Calculated properties

LaCu2As2 (P4/nmm, No. 129) | DFT-r2SCAN | unscreened plasma energy of free electrons 4.23 eV | least unscreened plasma energy over polarisations 1.20 eV | lowest plasmon 15.31 eV | sunlight absorbed by an opaque piece 47 % | daylight through a 10 nm film 21 % | width of hyperbolic range 0.54 eV
Ra2Cu2NpSe5 (C2/m, No. 12) | r2SCAN+rVV10 | sizes of spin moments (with spin-orbit coupling, Np) 2.97 μB
B5N3PAs (Imm2, No. 44) | PET-OMat-S (machine-learned potential) | lowest optical phonon at the zone centre (negative if imaginary) 160.4 cm⁻¹ | mean lattice thermal conductivity at 300 K 60.82 W/(m K) | mean lattice thermal conductivity at 300 K with a single isotope of each element 63.50 W/(m K)
C10H22O2 (P21/c, No. 14) | r2SCAN+rVV10 | electrons per atom (filled shells, C 2p) 3.1 | band centre from the valence band top (filled shells, C 2p) -3.83 eV | electrons per atom (filled shells, H 1s) 0.7 | band centre from the valence band top (filled shells, H 1s) -4.24 eV | electrons per atom (filled shells, O 2p) 4.8 | band centre from the valence band top (filled shells, O 2p) -3.19 eV
orthorhombic silver selenide | DFT-r2SCAN | electrons per atom (filled shells, Ag 4d) 9.8 | band centre from the Fermi level (filled shells, Ag 4d) -3.92 eV | electrons per atom (filled shells, Se 4p) 4.9 | band centre from the Fermi level (filled shells, Se 4p) -3.00 eV
Ti5Cu3Ru2 (P3m1, No. 156), cell parameters taken from Ti5Cu3Al2 | DFT-HSE06 | density of states within about 0.2 eV of the Fermi level 0.690 states/eV per atom
Ru7Al2 (P-3m1, No. 164), cell parameters taken from Fe7Al2 | PBEsol+DMFT | largest lasting moment of a d shell in the paramagnet 0.534 μB | largest instantaneous moment of a d shell 1.610 μB | mass enhancement of the quasiparticles 1.390
Zr6IrGe2 (P-62m) | DFT-r2SCAN | absorption of a small sphere in water (400 to 700 nm) 15 μm²/μm³ | absorption of a small sphere in water (700 to 1350 nm) 4.9 μm²/μm³
RbAg2FeV2O8 (P-3) | r2SCAN+U | Curie Weiss temperature -8.1 K; vs experiment: Curie-Weiss temperature = -20 K (roughly, from the magnetic susceptibility, on a powder)
CsPdBr3 (C2/m), (010) surface, 21.4 Å film | rev-vdW-DF2 | surface electron affinity 4.88 eV
monoclinic Cu2SiS3 (Cc) | DFT-r2SCAN | electrons per atom (filled shells, Cu 3d) 9.8 | band centre from the valence band top (filled shells, Cu 3d) -1.99 eV | electrons per atom (filled shells, Si 3p) 2.2 | electrons per atom (filled shells, S 3p) 4.8 | band centre from the valence band top (filled shells, S 3p) -4.69 eV
Li2HgGeS2Se2 (Fmm2), +2% biaxial strain in the (001) plane | DFT-HSE06 | volume 23.3 Å³/atom